Simulation summary

Within r2SCAN, monoclinic Pt$_{2}$Rh$_{6}$W in C2/m is found to have a D(E$_{F}$) with spin-orbit interaction of 0.95 per eV per atom and a cohesive energy E$_{c}$ including the spin-orbit interaction of 5.65 eV per atom.

Within r2SCAN+U, CuMnSbO6 in P42nm is found to have a band-gap shift per unit pressure of 19.8 meV/GPa, a calculated bandgap volume deformation potential α$_{V}$ of -4.18 eV, a calculated slope of the minimum direct gap vs. ln(V/V$_{0}$) of -3.83 eV, a logarithmic volume derivative of the magnetic moment of 0.30 and an inverse volume compressibility of 211 GPa.

Within r2SCAN+rVV10, trigonal AgCl$_{6}$RbTi in P312 is found to have an effective mass of electrons of 7.90 m0.

Within PBEsol, triclinic Fe$_{2}$V$_{4}$Zr$_{3}$ in P$\bar{1}$ (remark: the magnetic order is undecided) is found to have a total magnetic moment per atom of 0.0 Bohr magnetons per atom.

Within r2SCAN, VMo in Pm-3m is found to have a calculated bandgap of 0.0 eV.

orthorhombic B$_{4}$H$_{16}$NaY in Cmcm was studied in r2SCAN shifted to the HSE06 gap, where its photon energy at which the direct absorption coefficient reaches 1 μm⁻¹ equals 7.25 eV, its calculated absorption onset energy minus bandgap equals 0.19 eV, its photon energy at which the direct absorption coefficient reaches 10 μm⁻¹ equals 7.46 eV, its direct absorption coefficient at 589 nm equals 0.00 per μm and its ideal solar cell efficiency η (thickness L = 0.5 μm, direct absorption) equals 0.0 %.

rhombohedral Ag$_{3}$SSe$_{3}$Ta in R3m (-0.75% biaxial strain in the (0001) plane) was studied in r2SCAN+D3(BJ)-ATM+SOC, where its calculated bandgap equals 1.9 eV.

Within r2SCAN, tetragonal AlC$_{2}$Fe$_{6}$Sn in I4/mmm is found to have a cell length a of 5.438 Å, a unit-cell parameter c of 7.686 Å, a crystal density of 7.375 g cm⁻³ and an average nearest-neighbor distance of 2.081 Å.

monoclinic Rb$_{2}$SeTe$_{2}$Tl$_{2}$ in C2/m was studied in r2SCAN+rVV10, where its wavelength at the reflectance minimum equals 480 nm and its reflectivity at the dip wavelength equals 19 %.

Electrons in Cs2Ni3S4 in P63/mmc was studied in r2SCAN with spin–orbit coupling (remark: The undoped crystal's own electrons and holes change the coefficient by 10 μV/K or more up to 10¹⁸ per cm³ at 900 K, and the second set's often at heavier doping and lower temperature too. Those values hang on the gap, and on giving electrons and holes the same relaxation time. r2SCAN usually makes a gap too narrow), where its (PF/τ)_max (300 K) equals 28 ×10¹⁰ W/(m K² s), its (PF/τ)_max (600 K) equals 42 ×10¹⁰ W/(m K² s) and its (PF/τ)_max (900 K) equals 45 ×10¹⁰ W/(m K² s).

Within r2SCAN, tetragonal BClH$_{4}$Na$_{2}$O$_{4}$ in P4/nmm is found to have a static k value of 5.

tetragonal CrRh$_{4}$ in I4/m was studied in r2SCAN, where its magnetisation μ$_{0M}$ equals 0.30 T and its spin polarization at E$_{F}$ equals 32 %.

Within r2SCAN+rVV10, triclinic CsS$_{3}$ in P$\bar{1}$ is found to have an effective mass of electrons of 2.40 m0.

tetragonal Ag$_{5}$Mg$_{4}$Sc in P4/mmm was studied in PET-OMat-S (machine-learned potential), where its volume per atom equals 19 Å^3/atom.

Within r2SCAN+D4, rhombohedral BrILa in R3m (remark: the magnetic order is undecided) is found to have a total magnetic moment per atom of 0.3 Bohr magnetons per atom.

Within r2SCAN+U, triclinic FeLi$_{2}$O$_{10}$Si$_{4}$ in P$\bar{1}$ is found to have a nearest-neighbour Si–O distance of 1.58 Å, a nearest-neighbour Fe–O distance of 1.97 Å and a nearest-neighbour Li–O distance of 2.00 Å.

Within r2SCAN+rVV10, I$\bar{4}$2d MgGeP$_{2}$(100)/I$\bar{4}$2d CuBSe$_{2}$(101) is found to have a W$_{sep}$ of 0.92 J m⁻², a shortest nearest-neighbour distance across the interface of 2.17 Å and an interface dipole barrier of 0.47 eV.

Within r2SCAN+rVV10, rhombohedral Se$_{2}$TbTl in R$\bar{3}$m is found to have an effective mass of conduction electrons within the a–b plane of 0.50 m0 and a c-axis electron effective mass of 5.7 m0.

MgRhIr2B in P4/mmm was studied in r2SCAN, where its average Mg Bader charge equals 1.66 e, its average Rh Bader charge equals -0.33 e, its average Ir Bader charge equals -0.69 e and its average B Bader charge equals 0.06 e.

Within HISS, Y2Ni4AlGe3 in P-4m2 (-3% uniaxial strain along [100]) is found to have an electronic DOS in a window of about ±0.2 eV centered on the Fermi energy of 0.424 states/eV per atom.

hexagonal CsI$_{3}$Mn in P6$_{3}$/mmc was studied in r2SCAN+U+rVV10, where its largest sphere-integrated spin magnetic moment equals 4.60 μB and its energy of the lowest competing magnetic order relative to the lowest altermagnetic order equals -0.5 meV per magnetic atom. Experimentally, it has an ordered moment of 3.7 μB (powder, for Mn, neutron diffraction).

Within r2SCAN, monoclinic In$_{6}$PdPt$_{10}$ in C2/m is found to have a palladium 4d density of states at the Fermi energy per eV per palladium atom of 0.21, a platinum 5d density of states at the Fermi energy per eV per platinum atom of 0.30, an indium 5s density of states at the Fermi energy per eV per indium atom of 0.052 and an indium 5p density of states at the Fermi energy per eV per indium atom of 0.19.

Within r2SCAN+U, BaNiO2 in Cmcm (at T = 600 K) is found to have a κ-weighted median phonon group velocity for transport along the most conductive direction of 3.6 km s⁻¹ and a τ$_{median}$ of heat carriers along the axis of largest κ of 1.0 ps.

Within r2SCAN, tetragonal Mg$_{5}$Si$_{3}$Sr$_{2}$ in P4mm is found to have an E$_{f}$ of -0.3 eV per atom.